Simulation summary

At the r2SCAN level, Al2Pd2Ba (No. 139) shows a width of the hyperbolic frequency range of 0.00 eV and a ⟨ε2^inter⟩ (800–2500 nm) of 37.

According to PBEsol+SOC, IrBaAsO6 (No. 149) has a net magnetization of 0.0 μB/atom.

At the r2SCAN level, Al3AuCa3 (No. 12) shows a N(EF) with SOC of 0.65 per eV per atom.

According to r2SCAN, NiFe3Y2 (No. 166) has a smallest iron–iron separation d_min of 2.58 Å, a Fe–Ni nearest-neighbor distance of 2.61 Å and an Y–Ni nearest-neighbor distance of 3.02 Å.

At the r2SCAN+rVV10 with the gap of HSE06, with independent particles level, BiCuOS (P4/nmm) (gap: HSE06, wavelength: 234, period: 100, width: 30, height: 150) shows a 234 nm refractive index (RI) of the film of 2.68 and an imaginary part of the film's refractive index at 234 nm of 1.31.

According to r2SCAN, Ru3La2Si (No. 166) has a stiffness coefficient c11 of 191 GPa, a stiffness coefficient c12 of 109 GPa, a stiffness coefficient c13 of 105 GPa, a stiffness coefficient c33 of 241 GPa, a stiffness coefficient c44 of 26.4 GPa and a stiffness coefficient c14 of -0.7 GPa.

According to r2SCAN, a neutral S monovacancy (VS) in Ti4CoS8 (No. 12) (4i site at (0.46, 0, 0.67), S-rich conditions) has an E_form of 2.5 eV.

According to r2SCAN, Ni6Mg2BC (No. 225) has a reflectance trough wavelength of 430 nm and a R_min at the reflectivity dip of 40 %.

According to r2SCAN, Sc2SbS (R-3m) has a N(EF) with SOC of 0.47 per eV per atom.

At the HSE06 level, AgHoS2 (No. 92) (remark: 4f levels left out) shows a theoretical min. direct gap of 2.64 eV.

According to r2SCAN+rVV10, ZrAg2Cs2Se2S2 (No. 5) has an electron effective mass for density of states calculations of 0.61 mₑ, an effective density of states for electrons at T = 300 K of 1.2e+19 cm⁻³, a gap to the next-higher conduction band of 0.60 eV, a hole mass of 0.95 mₑ, a hole DOS effective mass of 2.4 mₑ and a valence band effective density of states Nv at 300 K of 9.5e+19 cm⁻³.

According to a hybrid's calculation of manganese's light (HSE06 ΔSCF on r2SCAN+U's structure, scaled to measurement), Sr3BrCl5 (C2/m) has a Mn²⁺ emission energy of 2.14 eV.

According to vdW-DF2, RhSn2 (I4/mcm) has a unit-cell parameter a of 6.741 Å and a unit cell dimension c of 6.028 Å. Measurements on it find a = 6.411, c = 5.654 Å (CuAl2 type).

According to r2SCAN+rVV10, a WTaTe4(401) slab (No. 8) (terminated by Te (out of TaTe), with W (out of WTe) and Te beneath) has a WF of 5.0 eV.

According to HSE06, GaSiSe (No. 166) has a theoretical E_gap of 1.7 eV.

According to r2SCAN+U shifted to the HSE06 gap, FeCoP4O12 (No. 15) has a direct optical absorption onset E_onset at 1 μm⁻¹ of 3.47 eV, a theoretical excess of the optical onset over the energy gap of 0.01 eV, a direct optical absorption onset E_onset at 10 μm⁻¹ of 7.38 eV, a linear absorption coefficient (direct transitions, 589 nm) of 0.00 per μm and a theoretical maximum power conversion efficiency of a 0.5 μm thick solar cell from direct absorption of 0.2 %.